The first ionization energy of the potassium atom is 4.34 eV.

Calcium's first ionization energy is 6.11 eV.

Scandium has a first ionization energy of 6.56 eV.

The measured first ionization energy of titanium is 6.83 eV.